When TeO3 (Pnma) is calculated with DFT (r2SCAN), the maximum phonon frequency is 889 1/cm, the highest longitudinal-optic mode frequency at the Brillouin zone centre is 889 1/cm, the average phonon frequency is 416 1/cm, the first-moment Debye temperature is 797 K, the largest phonon DOS gap is 123 1/cm and the zero-point energy (ZPE) is 77.3 meV atom⁻¹. We ran hybrid DFT (HSE06) on Ga<sub>Si</sub>-O<sub>i</sub> in zincblende SiGe (F-43m) (long-range-ordered alloy) and found that its binding energy for Fermi energy at the valence band edge (energy cost of separating the pair) is -0.02 eV, its binding energy for Fermi energy at mid-gap (energy cost of separating the pair) is -0.02 eV, its binding energy for Fermi energy at the conduction band edge (energy cost of separating the pair) is -0.02 eV and its binding energy for neutral defects (energy cost of separating the pair) is -0.02 eV. When Zr<sub>6</sub>Co<sub>2</sub>Ag (Immm) is calculated with DFT (r2SCAN), the mean Bader charge on zirconium atoms is 0.95 e, the mean Bader charge on cobalt atoms is -1.98 e and the mean Bader charge on silver atoms is -1.73 e. We ran r²SCAN-L on sphalerite-type CdSe (-3% (110) biaxial strain) and found that its volume is 28 Å^3/atom. Measurements on unstrained CdSe (P63mc) find a volume of 28.05 Å³/atom (diffraction). When C<sub>24</sub>H<sub>22</sub>O<sub>4</sub> (P-1) is calculated with r²SCAN+rVV10, the computed energy gap is 3.2 eV. When Ta<sub>8</sub>Ni<sub>3</sub>C (P422) (using the Ta<sub>8</sub>Si<sub>3</sub>C cell parameters) is calculated with MACE-MPA-0 (machine-learned potential), the lowest ω<sub>opt</sub>(Γ) (< 0 if imaginary) is -141.9 1/cm. When InGa<sub>6</sub>Al (Amm2) is calculated with DFT (r2SCAN), the mean Bader charge on indium atoms is 0.09 e, the mean Bader charge on gallium atoms is -0.12 e and the mean Bader charge on aluminum atoms is 0.60 e. We ran DFT (r2SCAN) on CaCuN (P4/mmm) and found that its shortest Cu–N bond length is 1.83 Å and its shortest Ca–N bond length is 2.50 Å. When the (010) face of RbBa<sub>2</sub>TaO<sub>5</sub> (Immm) (12.9 Å thick) is calculated with DFT (r2SCAN), the surface electron affinity is 2.4 eV. When Ba<sub>2</sub>CaSnTe<sub>4</sub> (P2/m) is calculated with r²SCAN+rVV10, the stiffness matrix element C<sub>44</sub> is 31.6 GPa, the stiffness matrix element C<sub>55</sub> is 32.1 GPa, the stiffness matrix element C<sub>66</sub> is 22.1 GPa, the stiffness matrix element C<sub>15</sub> is -12.5 GPa, the stiffness matrix element C<sub>25</sub> is 13.3 GPa and the stiffness matrix element C<sub>35</sub> is 0.6 GPa. When Cd4SnS3Se2 (Imm2) is calculated with DFT (PBEsol) (remark: without LO-TO splitting), the highest optical phonon frequency at Γ is 231 1/cm. When amorphous La44Ti26Ca24W6 is calculated with DFT (r2SCAN) (remark: a learned potential made the glass; the alloy has partly unmixed; this method failed its lab check), the thermal conductivity at 300 K is 4.13 W m-1 K-1, the electronic part of the thermal conductivity (κ<sub>el</sub>) at 300 K is 3.90 W m-1 K-1 and the vibrational thermal conductivity at 300 K is 0.23 W m-1 K-1. We ran HISS on CsNa<sub>2</sub>InCl<sub>6</sub> (R3) and found that its elastic stiffness c33 is 27.39 GPa, its elastic stiffness c44 is 5.98 GPa, its Poisson's ratio from the Hill-averaged bulk and shear moduli is 0.318, its polycrystalline longitudinal sound velocity is 2.842 km s⁻¹, its polycrystalline transverse sound velocity is 1.467 km s⁻¹ and its Θ<sub>D</sub> (elastic) is 158.9 K. When K2SrBe2Cl8 (R-3m) is calculated with r²SCAN + spin-orbit coupling, the valence-band spin splitting Δ<sub>v</sub> is 0.00 meV, the spin-splitting parameter α of the valence band is 0.00 eV Å, the energy separation of the spin-split conduction bands is 0.00 meV and the CB spin-splitting coefficient α is 0.00 eV Å. We ran DFT (r2SCAN) on Sc<sub>4</sub>ZrN<sub>4</sub> (I4/m) and found that its Sc root mean square displacement (1D RMSD) at 0 K is 0.039 Å, its Zr root mean square displacement (1D RMSD) at 0 K is 0.033 Å and its N root mean square displacement (1D RMSD) at 0 K is 0.052 Å. When LaCu<sub>2</sub>As<sub>2</sub>O<sub>4</sub>Te<sub>2</sub> (C2/m) is calculated with DFT (r2SCAN), the ħω_p is 1.90 eV, the rms band velocity at the Fermi level is 3.86 ×10⁵ m/s, the electrical resistivity times electron MFP is 53.4 ×10⁻¹⁶ Ω m², the lowest plasma frequency ω<sub>p</sub> is 0.11 eV, the max. plasma freq. is 2.46 eV and the product of bulk resistivity and mean free path (ρ<sub>0λ</sub>) along the optimal axis is 31.3 ×10⁻¹⁶ Ω m². We ran DFT (r2SCAN) on Ba<sub>3</sub>In<sub>2</sub>O<sub>5</sub>Se (P4/mmm) (remark: without LO-TO splitting) and found that its highest optical phonon frequency at Γ is 691 1/cm. When Rb<sub>2</sub>CeUN<sub>4</sub> (P2/m) is calculated with DFT (r2SCAN), the stiffness matrix element C<sub>46</sub> is -6.0 GPa. When Sr2ZnGe2Si (P63/mmc) is calculated with DFT (r2SCAN), the EFG tensor eigenvalue V<sub>zz</sub> for Si is 0.05 ×10²¹ V/m² and the quadrupole asymmetry parameter for silicon is 0.00. We ran DFT (r2SCAN) on the (100) face of Cu<sub>7</sub>Al (Fm-3m) (terminated by 4 Cu, with Cu<sub>3</sub>Al beneath and, on the other side, Cu<sub>3</sub>Al-terminated, with 4 Cu beneath) and found that its γ<sub>avg</sub> is 1.73 J m-2 and its isotropic part of the mean tensile surface stress is 1.6 N/m. When Sr3CoN3 (P63/m) is calculated with DFT (r2SCAN) (remark: the magnetic order is undecided), the maximum local magnetic moment is 2.21 μ_B and the volume magnetization μ<sub>0M</sub> is 0.00 T. When L21 TiCo<sub>2</sub>Al (+3.6% biaxial strain in (001), no Poisson relaxation) is calculated with DFT (r2SCAN), the mean nearest-neighbour distance is 2.572 Å, the minimum first-shell distance around Co is 2.572 Å and the maximum first-shell Co–neighbour separation r<sub>max</sub> is 2.572 Å. We ran r²SCAN+rVV10 on melt-quenched amorphous 47.1HfO<sub>2</sub>-19Ta<sub>2</sub>O<sub>5</sub>-11.8Al<sub>2</sub>O<sub>3</sub>-22.2ZrO<sub>2</sub> (mol%) (remark: a learned potential made the glass) and found that its average BEC of Al is 3.06 e, its average BEC of Hf is 5.12 e, its average BEC of O is -2.41 e, its average BEC of Ta is 5.81 e and its average BEC of Zr is 5.18 e. When IrAgZn2 (P4/mmm) is calculated with DFT (r2SCAN), the iridium 5d density of states at the Fermi energy per eV per iridium atom is 0.38, the silver 4d density of states at the Fermi energy per eV per silver atom is 0.035 and the zinc 3d density of states at the Fermi energy per eV per zinc atom is 0.013.